Within HSE06, Al5P2As3 (I-4m2, #119) is found to have a calculated energy gap of 2.10 eV. Within r2SCAN, the V-W-Co compound V2WCo9 (R3m, #160) is found to have a magnitude of m_s(V) with SOC of 1.04 μ_B, a magnitude of m_s(W) with SOC of 0.31 μ_B and a net spin magnetic moment including spin–orbit interaction of 4.81 μB per formula unit. Within r2SCAN, the (110) surface of ZrOsSb (F-43m) is found to have a vacuum work function of 3.88 eV. triclinic TaBiO4 was studied in HSE06, where its calculated minimum direct energy gap equals 4.27 eV, its calculated fundamental gap including spin–orbit effects equals 3.84 eV, its crystallographic density D_x equals 9.19 g/cm^3 and its decomposition energy (negative if stable) equals 13 meV atom⁻¹. Measurements on TaBiO4 (P-1) find a band gap of 3.06 eV (powder, UV-vis diffuse reflectance). Measurements on TaBiO4 (phase not stated) find a density of 9.149 g/cm³ (from XRD lattice parameters).